DFT results

Ge$_2$TeSe [Pmc2$_1$, #26], n-type conduction
functional: HSE06+SOC
Seebeck coefficient at 900 K (doping 1e+18 per cm³): 55 μV/K
Seebeck coefficient at 900 K (doping 1e+19 per cm³): -117 μV/K
Seebeck coefficient at 900 K (doping 1e+20 per cm³): -201 μV/K
Seebeck coefficient at 900 K (doping 1e+21 per cm³): -98 μV/K

Ga$_4$Zn$_3$NiSr$_2$ [P$\bar{4}$m2, #115]
functional: r2SCAN
permittivity at 633 nm (ε1): -10
permittivity at 633 nm (ε2): 13

IrFe$_3$Ti$_2$ [P6$_3$/mmc, #194]
functional: r2SCAN
wavelength (dip in reflectance): 390 nm
reflectance (dip in reflectance): 50 %

Ba$_2$SiSe$_4$ [P2$_1$/m, #11], substitutional potassium impurity at the barium site (KBa), crystallographic site 2e, x/a = 0.3, y/b = 0.25, z/c = 0.58
functional: DD-RSH-CAM
remark: further charges may be stable
transition level above valence band (0/-1): 0.63 eV
transition level below conduction band (0/-1): 3.19 eV

amorphous Si79Al21 oxynitride with 21% N
functional: r2SCAN+rVV10
remark: a learned potential made the glass; this method failed its lab check; its conductivities tend to be low
Allen-Feldman thermal conductivity (600 K): 1.31 W/(m K)

Ga$_3$TiN$_4$ [Pm$\bar{3}$m, #221]
functional: r2SCAN
longitudinal speed of sound in a polycrystal: 7.617 km/s
transverse speed of sound in a polycrystal: 4.216 km/s
elastic Debye temperature: 656.1 K

HfZrTiSe6 [P3m1]
functional: rVV10
volume: 25 Å³ per atom

AlVNb$_2$B$_8$ [P6/mmm, #191]
functional: r2SCAN
wavelength (dip in reflectance): 460 nm
reflectance (dip in reflectance): 47 %

Au$_2$CuTe$_4$ [C2/m, #12]
functional: r2SCAN
resistivity times mean free path along worst axis: 13.7 ×10⁻¹⁶ Ω m²

ZnNiSi2O6 [C2/c]
functional: HSE06, on the structure from r2SCAN+U, of the electrons alone, at long wavelengths
birefringence: 0.043
refractive index: 1.745

GaTe [R3m]
functional: r2SCAN+rVV10
highest mode slope: 5.5 cm-1/GPa
highest mode Gruneisen parameter: 0.43
least Gruneisen parameter of modes from 50 cm-1: 0.27
bulk modulus: 22 GPa
observed: GaTe (C2/m): bulk modulus = 30 GPa (lattice constants under pressure)

Fm$\bar{3}$m Ag (111)/P$\bar{3}$m1 Ag$_2$BaS$_2$ (0001) interface
functional: r2SCAN+rVV10
remark: this method failed a lab check: work of separation
work of separation: 1.14 J/m²

a-Ho$_{0.7}$Ta$_{0.3}$O$_{1.8}$/4H-SiC
functional: r2SCAN with hybrid band edges
remark: a learned potential made the glass; 4f levels left out
hole barrier: 2.492 eV

BiTeCl on MoS2
functional: HSE06 with r2SCAN's spin-orbit shift
theoretical lower sheet's gap: 2.07 eV

MnCd$_2$O$_3$ [P6$_3$mc, #186]
functional: r2SCAN
remark: not the ground state
density: 5.961 g/cm³
mean distance to the nearest neighbour: 2.105 Å
lattice constant a: 3.528 Å
lattice constant c: 16.94 Å
mean distance from the O site to its 4 nearest neighbours: 2.150 Å

Pb$_3$Li$_2$Br$_8$ [C2/m, #12]
functional: r2SCAN+rVV10 shifted to the HSE06 gap
refractive index at 589 nm (at 31° from a): 2.11
refractive index at 589 nm (along b): 2.15
refractive index at 589 nm (at 10° from c): 2.15